Calculated properties

## W2SSe3 (space group P-3m1), at 0.5 GPa
GFN1-xTB (tight binding) results
theoretical VBM–CBM gap: 0.83 eV

## cubic CaSnF6 (space group Fm-3m)
r²SCAN+U results
theoretical VBM–CBM gap: 6.67 eV

## cubic double perovskite Ba2MgWO6
r²SCAN+U results
theoretical VBM–CBM gap: 3.43 eV

## orthorhombic ordered Zr0.75Hf0.25Se2 (space group Pmm2)
HSE06@PBE results
theoretical VBM–CBM gap: 1.47 eV

## monoclinic C2H11P2O2N (space group Cm)
r²SCAN+D4 results
theoretical VBM–CBM gap: 4.93 eV

## Si4H, sheet, with Br for the outermost H
HSE06@PBE results
theoretical VBM–CBM gap: 1.50 eV

## NiAs-type TiAs
rSCAN results
theoretical VBM–CBM gap: 0.00 eV

## orthorhombic PtRuO4 (space group Cmmm)
r²SCAN results
theoretical VBM–CBM gap: 0.00 eV

## wurtzite BeO
GW (G₀W₀@PBEsol) results
theoretical VBM–CBM gap: 10.38 eV
expt.: band gap = 10.6 eV

## SO3 (space group Pna21)
HSE results
theoretical VBM–CBM gap: 7.13 eV

## orthorhombic Ca3Al2Si2 (space group Immm)
GGA-PBEsol results
theoretical VBM–CBM gap: 0.00 eV

## BeTe (space group F-43m)
GW (G₀W₀@LDA) results
theoretical VBM–CBM gap: 2.76 eV
expt.: band gap = 2.8 eV (indirect)

## CoTaO4 (space group I41md)
r²SCAN results
theoretical VBM–CBM gap: 1.39 eV

## orthorhombic HfB (space group Cmcm)
r²SCAN results
theoretical VBM–CBM gap: 0.00 eV
expt.: HfB (phase not stated): band gap = 0 eV (a metal, no gap)

## TlBiSe2 (space group R3m)
HSE results
theoretical VBM–CBM gap: 0.66 eV

## cubic WO3, -0.75% biaxial strain in the (001) plane
rSCAN results
theoretical VBM–CBM gap: 0.61 eV
expt.: WO3 (P21/c): band gap = 2.8 eV (n-type)

## frankdicksonite (BaF2)
GW (G₀W₀@PBE) results
theoretical VBM–CBM gap: 9.69 eV
expt.: band gap = 10.5 eV

## Cs2AgAuCl6 (space group Fm-3m)
HSE results
theoretical VBM–CBM gap: 0.00 eV

## rock salt NaF (space group Fm-3m)
HSE results
theoretical VBM–CBM gap: 8.64 eV
expt.: band gap = 11.5 eV

## rhombohedral SrZr(BO3)2 (space group R-3)
HSE results
theoretical VBM–CBM gap: 6.49 eV

## rhombohedral V2FeB7 (space group R-3m)
r²SCAN results
theoretical VBM–CBM gap: 0.00 eV

## orthorhombic ZnAlSbSe (space group Pmn21)
HSE results
theoretical VBM–CBM gap: 1.41 eV

## rhombohedral LiCoO2 (space group R3m), no spin
r²SCAN+U results
theoretical VBM–CBM gap: 1.67 eV

## VPtTe4 (space group P2/m)
r²SCAN results
theoretical VBM–CBM gap: 0.00 eV